- MgCdZn2Se4 (Cm): hybrid DFT (HSE06) a-axis length 7.180 Å, b-axis lattice constant 4.145 Å, c 13.83 Å, ρ 4.779 g/cm³, mean distance to the closest neighbouring atom 2.505 Å, average distance from Se to its 4 nearest neighbors 2.545 Å
- B₃N₂P (P3m1, trigonal): DFT (r2SCAN) a-axis length 2.785 Å, c 6.913 Å, ρ 3.269 g/cm³, mean distance to the closest neighbouring atom 1.623 Å
- Mg₄SeTe₃ (R3m, rhombohedral): DFT (r2SCAN) a-axis length 4.474 Å, c 43.92 Å
- Ir₂Sn₂SeS (Pc, monoclinic), biaxially strained by -1.2% in the (010) plane: hybrid DFT (HSE06) a-axis length 6.234 Å, b-axis lattice constant 6.309 Å, c 6.260 Å, ρ 10.69 g/cm³, mean distance to the closest neighbouring atom 2.448 Å, shortest S–neighbor distance in the first coordination shell 2.335 Å
- Sr₃Fe₂CoO₉ (P3̄m1, trigonal), Sr-site K (site 2 of 2), substituted fraction x = 1/9: DFT (r2SCAN) (remark: doubtful: the cells may differ in a second way, such as a distortion that only some of them made, so their differences needn't come from the stated change) a-axis length 5.409 Å, c 6.616 Å, ⟨d_NN⟩ (dopant site, 12-fold coordination) 2.758 Å, relative variation of the volume per atom 1.057 %
- WPt5Zn4 (P4/mmm): DFT (PBEsol) a-axis length 2.793 Å, c 18.22 Å, ρ 16.59 g/cm³, mean distance to the closest neighbouring atom 2.679 Å, shortest interatomic distance d_min 2.655 Å
- Cd3As2 (I41/acd): optB88-vdW a-axis length 12.816 Å, c 25.871 Å [lab value: a = 12.665, c = 25.516 Å (body-centred tetragonal I41/acd, single crystal, X-ray diffraction)]
- Ce₂PtRh₅B₂ (I4/mmm, tetragonal): DFT (PBEsol) a-axis length 5.955 Å, c 8.386 Å, ρ 11.29 g/cm³, mean distance to the closest neighbouring atom 2.269 Å
- In₂CS (I4̄2d, tetragonal), uniaxial strain ∥ [110]: +4.5%: hybrid DFT (HSE06) a-axis length 5.674 Å, c 10.42 Å, ρ 5.425 g/cm³, mean distance to the closest neighbouring atom 2.283 Å, shortest In–neighbor distance in the first coordination shell 2.172 Å, maximum first-shell bond length around indium 2.184 Å
- MgZn₂Al₂ (I4/mmm, tetragonal), Zn-site Ag, substituted fraction x = 1/10: DFT (r2SCAN) a-axis length 3.879 Å, c 11.74 Å, ⟨d_NN⟩ (dopant site, 5-fold coordination) 2.610 Å, relative variation of the volume per atom 0.800 %
- V5Pd (Cmmm), at 1.5 GPa: DFT (r2SCAN) a-axis length 4.365 Å, b-axis lattice constant 12.25 Å, c 2.992 Å, ρ 7.497 g/cm³, mean distance to the closest neighbouring atom 2.493 Å, shortest Pd–neighbor distance in the first coordination shell 2.631 Å
- SnGeSi₆ (Pmm2, orthorhombic): hybrid DFT (HSE06) a-axis length 3.957 Å, b-axis lattice constant 3.957 Å, c 11.25 Å, ρ 3.393 g/cm³, mean distance to the closest neighbouring atom 2.401 Å, shortest Ge–neighbor distance in the first coordination shell 2.414 Å
- Hg₅Zn₂Se₇ (P1, triclinic), Se-site As (site 2 of 4), substituted fraction x = 1/14: DFT (r2SCAN) a-axis length 6.045 Å, b-axis lattice constant 7.334 Å, c 9.515 Å, ⟨d_NN⟩ (dopant site, 4-fold coordination) 2.513 Å, relative variation of the volume per atom -0.518 %
- AgAl (Fmm2), Cu substituting for Ag (site 2 of 4), 1 in 12: DFT (r2SCAN) a-axis length 5.609 Å, b-axis lattice constant 5.620 Å, c 24.68 Å, ⟨d_NN⟩ (dopant site, 12-fold coordination) 2.804 Å, relative variation of the volume per atom -1.570 %
- Au₂Zn₃Sn₂ (P6₃/mmc, hexagonal): DFT (r2SCAN) a-axis length 4.495 Å, c 15.79 Å
- α-TiPt: DFT (PBEsol) a-axis length 4.572 Å [lab value: a = 4.59 Å (powder, X-ray diffraction, on the paper's own axes)]
- CrB-type ScSi (Cmcm), -1% uniaxial strain along [010]: DFT (r2SCAN) a-axis length 4.003 Å, b-axis lattice constant 9.795 Å, c 3.663 Å, ρ 3.378 g/cm³, mean distance to the closest neighbouring atom 2.585 Å, shortest Sc–neighbor distance in the first coordination shell 2.747 Å [lab value: ScSi (Cmcm): a = 3.988, b = 9.882, c = 3.659 Å (powder, experimental cell quoted from ICSD 42946, on the paper's own axes); unstrained ScSi (CrB type, Cmcm): density = 3.36 g/cm³]
- Sr₃Cd₂P₄ (C2/m, monoclinic), P-site C (8-fold site), substituted fraction x = 1/16: DFT (r2SCAN) a-axis length 16.07 Å, b-axis lattice constant 4.341 Å, c 6.886 Å, mean distance between the dopant and the closest atom 1.811 Å, relative variation of the volume per atom -1.034 %
- In₂TaNbO₈ (P2, monoclinic), biaxially strained by -1.5% in the (010) plane: DFT (r2SCAN) a-axis length 4.777 Å, b-axis lattice constant 5.892 Å, c 5.085 Å, ρ 7.328 g/cm³, mean distance to the closest neighbouring atom 1.951 Å, shortest Ta–neighbor distance in the first coordination shell 1.891 Å
- Zr2TiGeO8 (P2), Pd substituting for Ge, 1 in 4: hybrid DFT (HSE06) a-axis length 5.468 Å, b-axis lattice constant 5.488 Å, c 5.701 Å, ⟨d_NN⟩ (dopant site, 6-fold coordination) 1.987 Å, relative variation of the volume per atom 0.620 %
- Mg₂InSbO₆ (R3, rhombohedral), uniaxial strain ∥ [0001]: -1%: hybrid DFT (HSE06) a-axis length 5.255 Å, c 13.96 Å, ρ 5.691 g/cm³, mean distance to the closest neighbouring atom 2.010 Å, shortest In–neighbor distance in the first coordination shell 2.098 Å, maximum first-shell bond length around indium 2.258 Å [lab value: unstrained Mg2InSbO6 (rhombohedral Mg3TeO6 type, R-3): density = 5.43 g/cm³ (X-ray density)]
- Ta₂Se (P4/nmm, tetragonal), Ta-site Gd (14-fold site), substituted fraction x = 1/16: rVV10 (remark: doubtful) a-axis length 3.424 Å, c 10.26 Å, ⟨d_NN⟩ (dopant site, 14-fold coordination) 3.113 Å, relative variation of the volume per atom 1.474 %
- NbWMo₆ (P4/mmm, tetragonal), W-site Bi, substituted fraction x = 1/4: DFT (PBEsol) a-axis length 4.474 Å, c 6.320 Å, ⟨d_NN⟩ (dopant site, 8-fold coordination) 2.822 Å, relative variation of the volume per atom 1.390 %
- LaAgSb₂ (P4/nmm, tetragonal): HSEsol a-axis length 4.349 Å, c 10.853 Å [lab value: a = 4.394, c = 10.868 Å (tetragonal layered, single crystal, 240 K, single-crystal X-ray diffraction)]